Simulation summary

DFT-HSE06 gives the ordered Sr0.25Ca0.75F2(110) surface (Pm-3m, #221) (SrCaF4-terminated, with Ca2F4 beneath, from the bulk band edges) a surface ionization energy of 8.41 eV.
DFT-r2SCAN predicts that Li2W2O7 (P-1, #2) has a highest phonon frequency of 999 cm-1, a highest longitudinal phonon frequency at gamma of 998 cm-1, a mean phonon frequency of 406 cm-1, a Debye temperature of the mean phonon frequency of 780 K, a widest phonon gap of 43 cm-1 and a zero point energy of 75.6 meV/atom.
r²SCAN+rVV10 predicts that Rb3Sc2Cl9 (R-3c, #167) has a distance to the next valence band of 0.09 eV.
DFT-r2SCAN predicts that La2TeF4 (R-3m, #166) has a static permittivity of 16.0.
r²SCAN+rVV10 gives CaLa3Te4 (Cmmm, #65) a shear modulus of 28 GPa and a Young's modulus of 71 GPa.
DFT-HSE06 predicts that M'-type DyTaO4 has a lattice thermal conductivity along a at 300 K by the Boltzmann equation in HSE06 of 7.02 W/(m K), a lattice thermal conductivity along b at 300 K by the Boltzmann equation in HSE06 of 4.04 W/(m K), a lattice thermal conductivity along c at 300 K by the Boltzmann equation in HSE06 of 6.94 W/(m K), a free path beyond which half of the heat is carried at 300 K by the Boltzmann equation in HSE06 of 22.6 nm, a mean lattice thermal conductivity with one isotope of each element at 300 K by the Boltzmann equation in HSE06 of 6.06 W/(m K) and a share of the heat-carrying phonons' scattering that is by four-phonon collisions at 300 K by the Boltzmann equation in HSE06 of 5.7 %.
DFT-r2SCAN predicts that the Ca5AgO6(111) surface (C2/m, #12) (Ca2O2-terminated, with CaAgO2 beneath) has a surface energy of 1.15 J/m².
r²SCAN+rVV10 predicts that CsHgPo (Immm, #71) has a reflectance (450 nm) of 33 %, a reflectance (550 nm) of 27 %, a reflectance (633 nm) of 29 % and a reflectance (650 nm) of 29 %.
DFT-r2SCAN gives the Hf3TaN2(310) surface (Cmcm, #63) a work function of 3.95 eV.
SevenNet-l3i5 (machine-learned potential) predicts that WNi2 (Immm, #71) has a lowest optical phonon at the zone centre (negative if imaginary) of 105.4 cm⁻¹.
DFT-r2SCAN predicts that YNi2B6 (Immm, #71) has an elastic constant (C11) of 396 GPa, an elastic constant (C12) of 159 GPa, an elastic constant (C13) of 91.8 GPa, an elastic constant (C22) of 308 GPa, an elastic constant (C23) of 157 GPa and an elastic constant (C33) of 511 GPa.
DFT-r2SCAN predicts that VRuRh6Ir (Fmm2) has a width of the hyperbolic range of photon energy of 0.00 eV, a chroma C* of 1, a lightness L* of 90, a redness a* of 1, a yellowness b* of 1 and a least plasma energy over polarisations of 4.19 eV.
r²SCAN+rVV10 predicts that C18H12F2O6 (P21/c) has an energy above hull of 331 meV/atom, a cohesive energy of 5.22 eV/atom and a density of 1.63 g/cm³.
SevenNet-l3i5 (machine-learned potential) predicts that Cu2CdPbSeS3 (P1, #1) has a bulk modulus of 55 GPa.
DFT-r2SCAN predicts that Cu7Ag (Pmmm, #47) has a field gradient Vzz (Ag) of 1.08 ×10²¹ V/m² and a field gradient's asymmetry (Ag) of 0.86.
DFT-HSE06 gives Br(i) diffusion in CdTe (zinc-blende, q=-1) (remark: this method missed its lab check) a migration barrier (in all three dimensions) of 0.74 eV.
DFT-r2SCAN gives Ca(HF2)F (Cmce) a distance to the next valence band of 0.00 eV.
DFT (LDA) gives C18H10O4 (P-1) a calculated band gap of 1.35 eV.
DFT-r2SCAN predicts that LaYPd (P2_1/c, #14) has a field gradient Vzz (Pd) of 10.2 ×10²¹ V/m², a field gradient's asymmetry (Pd) of 0.83, a quadrupole coupling size (Pd) of 163 MHz and a highest NQR line (Pd) of 44.2 MHz.
DFT-r2SCAN gives ordered Mg0.25Cd0.5Zn0.25Te (R3m, #160) a lowest optical phonon at the zone centre (negative if imaginary) of 24.63 cm⁻¹.
PBEsol + SOC predicts that ordered Mg2IrGe0.5Si0.5 (P-6m2, #187) has a resistivity at 300 K (a) of 8.9 μΩ cm and a resistivity at 300 K (c) of 180 μΩ cm.
r²SCAN+U gives Mg5NiO6 (C2/m, #12) a rms displacement along one axis at 298 K (Mg) of 0.063 Å, a rms displacement along one axis at 298 K (Ni) of 0.058 Å and a rms displacement along one axis at 298 K (O) of 0.063 Å.
r²SCAN+rVV10 gives CsPuP2S7 (P2_1/c, #14) a field gradient Vzz (Cs) of 3.76 ×10²¹ V/m², a field gradient's asymmetry (Cs) of 0.55, a quadrupole coupling size (Cs) of 0.312 MHz and a highest NQR line (Cs) of 0.065 MHz.
DFT-r2SCAN predicts that SrMnGa3 (I-4m2, #119) has a states at the Fermi level of 0.24 per eV per atom.
r²SCAN+rVV10 gives a neutral In-on-Sr antisite (next to 4 Au and 12 In) in Sr2AuIn7 (P4mm) (30-atom cell, from the pure elements) (remark: doubtful: it includes the strain energy of another functional's geometry) a defect formation energy of 2.57 eV.
DFT-r2SCAN gives HfPdZn2 (F-43m, #216) a calculated band gap with spin-orbit coupling of 0.00 eV.
DFT-r2SCAN gives Hf5CuZn4 (P4/mmm, #123) a plasma frequency of 2.15 eV, a rms Fermi velocity of 2.47 ×10⁵ m/s, a resistivity times mean free path of 32.6 ×10⁻¹⁶ Ω m², a lowest plasma frequency of 1.43 eV, a highest plasma frequency of 2.43 eV and a resistivity times mean free path along best axis of 25.2 ×10⁻¹⁶ Ω m².
r²SCAN+D3(BJ) gives the point defect Pd(Sb) in rhombohedral Sb2Te3 (substituted fraction x = 1/14) a substitution energy of 0.28 eV.
anisotropic Eliashberg theory in PBEsol predicts that Sr3Cu2Si3 (Amm2, #38) has a superconducting temperature by anisotropic Eliashberg theory of 2.0 K.
MGGAC gives Cu3PSe4 (P-43m, #215) (+1% biaxial strain parallel to (001)) a calculated band gap of 0.00 eV. In experiments on Cu3PSe4 (Pmn21), the optical gap is 1.4 eV (at room temperature, by diffuse reflectance, on a powder).
DFT-r2SCAN gives CaHg2Bi (I4/mmm, #139) an energy of formation of -0.45 eV per atom.
DFT-r2SCAN predicts that LaAu4Ga3 (P4/mmm) (remark: metallic, and in good metals electrons carry most of the heat) has a bulk over shear modulus of 4.22, a longitudinal sound speed of 3.35 km/s, a transverse sound speed of 1.42 km/s, a mean sound speed of 1.61 km/s, a Debye temperature of 176 K and a minimum lattice thermal conductivity of 0.47 W/(m K).